According to EAM (force field), Pd8Zr (#139) has an average volume per atom of 15.7 Å3/atom. According to r2SCAN meta-GGA, WAl8 (I4/mmm) (+1% biaxial strain in the (001) plane) has an average volume per atom of 15.8 Å3/atom. At the DFT-LDA level, tungsten diselenide (#187) shows an average volume per atom of 20.2 Å3/atom. Measurements on WSe2 (P63/mmc) find a volume of 20.15 Å³/atom (diffraction). At the r2SCAN meta-GGA level, IrRh3Ba2O12 (#160) shows an average volume per atom of 13.9 Å3/atom. At the PET-OMat-S (machine-learned potential) level, AlNiIrCo (#47) shows an average volume per atom of 12.4 Å3/atom. At the r2SCAN+rVV10 level, PtCa2Sb (#11) shows an average volume per atom of 25.9 Å3/atom. At the DFT (PBEsol) level, Sr2PdPtCd6 (Amm2) shows an average volume per atom of 23.8 Å3/atom. At the r2SCAN meta-GGA level, Sr4S3 (P-3m1) shows an average volume per atom of 31.8 Å3/atom. According to HSE06 hybrid DFT, ZnHg3Te4 (P-43m) has an average volume per atom of 33.6 Å3/atom. According to r2SCAN meta-GGA, Ba14Rb6P6SI14 (#147) has an average volume per atom of 43.8 Å3/atom. According to PET-OMAD-S (machine-learned potential), HfRu2Ge (P4/mmm) has an average volume per atom of 14.8 Å3/atom. According to r2SCAN meta-GGA, Ba3ZrO5 (P4/nmm) has an average volume per atom of 18.1 Å3/atom.